Q: What does SCAN+rVV10 give for WSi7GeC7 in No. 8 (distant pair)?
A: The density of states within about 0.4 eV of the Fermi level is 0.188 states/eV per atom.

Q: What does r2SCAN+rVV10 give for the VCl3 homobilayer?
A: The work of separation is 0.205 J/m², the shear stiffness is 11.3 GPa/nm and the gap between the layers' outermost nuclei is 3.062 Å.

Task: estimate the r2SCAN meta-GGA result for La(HCO2)3 in R3m.
Answer: mean Bader basin volume (La) 18.1 Å³, mean Bader basin volume (H) 5.0 Å³, mean Bader basin volume (C) 6.0 Å³ and mean Bader basin volume (O) 14.6 Å³

Task: estimate the r2SCAN meta-GGA result for Ca5Ga6O14 in Cmc21.
Answer: mean Bader basin volume (Ca) 12.3 Å³, mean Bader basin volume (Ga) 8.9 Å³ and mean Bader basin volume (O) 16.0 Å³

Task: estimate the r2SCAN+U shifted to the HSE06 gap result for InGa2MoO6 in No. 15.
Answer: refractive index at 589 nm (at 5° from a) 2.04, refractive index at 589 nm (along b) 2.09 and refractive index at 589 nm (nearly perpendicular to the ab plane) 2.13

Task: estimate the r2SCAN+rVV10 result for B2S3 in P21/c.
Answer: density 1.99 g/cm³, energy above competing phases -15 meV/atom and cohesive energy 4.85 eV/atom
Experimentally, it has a density of 1.95 g/cm³ (monoclinic, directly measured density). Experimentally, B2S3 (phase not stated) has a cohesive energy of 4.4 eV per atom (heats of formation).

Task: estimate the r2SCAN meta-GGA result for CuBe2B in No. 62.
Answer: shear modulus 123 GPa and Young's modulus 297 GPa

Task: estimate the HSE06+D3(BJ) result for a neutral V_P center (site 3 of 3) in AsP3 in No. 160 (supercell of 64 atoms).
Answer: density of states within about 0.4 eV of the Fermi level 0.112 states/eV per atom

Task: estimate the SevenNet-l3i5 (machine-learned potential) result for AuZrPO5 in No. 15.
Answer: lowest optical phonon at the zone centre (negative if imaginary) -102.6 cm⁻¹

Q: What does r2SCAN meta-GGA give for La3Zn2Ga9 in No. 71?
A: The electrons per atom (filled shells, La 5d) is 2.4, the band centre from the Fermi level (filled shells, La 5d) is -2.44 eV, the electrons per atom (filled shells, La 4f) is 0.2, the band centre from the Fermi level (filled shells, La 4f) is -1.69 eV, the electrons per atom (filled shells, Zn 3d) is 9.9 and the band centre from the Fermi level (filled shells, Zn 3d) is -7.62 eV.

Q: What does r2SCAN meta-GGA give for CaMg2TeO6 in No. 146 (T = 600 K)?
A: The lattice thermal conductivity (a) is 3.7 W/(m K), the lattice thermal conductivity (b) is 3.7 W/(m K) and the lattice thermal conductivity (c) is 3.1 W/(m K).

Q: What does r2SCAN meta-GGA give for GdCo9Si4 in No. 140?
A: The net magnetic moment is 1.22 μB/atom.
As measured, it has a saturation moment per atom of 0.3581 μB (polycrystal, 3 K, SQUID magnetometry).